{"formula": "hexagonal Ru2IrNi", "sg": "No. 187", "xc": "PBEsol", "B_0 [GPa]": 322}
{"formula": "tetragonal CaRu2Ge2", "sg": "No. 139", "xc": "PBEsol", "B_0 [GPa]": 117}
{"formula": "orthorhombic cesium thiocyanate", "sg": "No. 62", "xc": "r²SCAN+rVV10", "B_0 [GPa]": 17, "lab value": "bulk modulus 13.2 GPa (adiabatic)"}
{"formula": "cubic LiIrAl2", "sg": "No. 225", "xc": "PET-OMAD-S (machine-learned potential)", "B_0 [GPa]": 131}
{"formula": "trigonal plutonium(III) oxysulfide", "sg": "No. 164", "xc": "r²SCAN", "B_0 [GPa]": 106}
{"formula": "hexagonal MgMoB4", "sg": "No. 191", "xc": "r²SCAN", "B_0 [GPa]": 214}
{"formula": "tetragonal La5S4Cl", "sg": "No. 87", "xc": "r²SCAN", "B_0 [GPa]": 79}
{"formula": "tetragonal Mo8MnCoPt2Ni4", "sg": "No. 139", "xc": "PBEsol", "B_0 [GPa]": 275}
{"formula": "cubic Nb3Mo", "sg": "No. 225", "xc": "PET-OMAD-S (machine-learned potential)", "B_0 [GPa]": 172, "lab value": "Nb0.75Mo0.25 (alloy, Im-3m): bulk modulus 188.8 GPa (298 K, ultrasonic pulse superposition)"}
{"formula": "orthorhombic GdLuSc2Al4", "sg": "No. 47", "xc": "r²SCAN", "B_0 [GPa]": 73}
{"formula": "gray tin (tin)", "case": "(110) plane strained biaxially by +2.25%", "xc": "PBEsol", "B_0 [GPa]": 36, "lab value": "unstrained Sn (α (diamond cubic), Fd-3m): bulk modulus 42.6 GPa"}
{"formula": "rock-salt scandium arsenide", "sg": "No. 225", "xc": "PBEsol", "B_0 [GPa]": 93}
{"formula": "monoclinic TlSbSe2", "sg": "No. 14", "xc": "r²SCAN+rVV10", "B_0 [GPa]": 20}
{"formula": "rhombohedral Ba2CuO2I", "sg": "No. 166", "xc": "PET-OMAD-S (machine-learned potential)", "B_0 [GPa]": 41}
{"formula": "rhombohedral ordered Al0.5Ga0.5N", "sg": "No. 166", "xc": "PET-OMAD-S (machine-learned potential)", "B_0 [GPa]": 253}
{"formula": "rhombohedral Pb4SnS2Te3", "sg": "No. 166", "xc": "MACE-MPA-0 (machine-learned potential)", "B_0 [GPa]": 42}
{"formula": "trigonal PdCuSn2", "sg": "No. 164", "xc": "PET-OMat-S (machine-learned potential)", "B_0 [GPa]": 87}
{"formula": "NiAl2", "sg": "Cmcm", "xc": "PBEsol", "B_0 [GPa]": 131}
{"formula": "trigonal ordered Ta0.5Nb0.5C", "sg": "No. 164", "xc": "PBEsol", "B_0 [GPa]": 303}
{"formula": "orthorhombic ordered Hf0.5Ti1.5N", "sg": "No. 38", "xc": "PBEsol", "B_0 [GPa]": 213}
{"formula": "tetragonal EuIr4B4", "sg": "No. 86", "xc": "r²SCAN", "B_0 [GPa]": 237}
{"formula": "monoclinic CoAl5", "sg": "No. 10", "xc": "MACE-MPA-0 (machine-learned potential)", "B_0 [GPa]": 103}
{"formula": "rhombohedral In2NP", "sg": "No. 160", "xc": "PBEsol", "B_0 [GPa]": 86}
{"formula": "rock-salt lithium bromide", "sg": "No. 225", "case": "5 GPa", "xc": "PBEsol", "B_0 [GPa]": 49, "lab value": "LiBr (Fm-3m) at ambient pressure: bulk modulus 23.8 GPa"}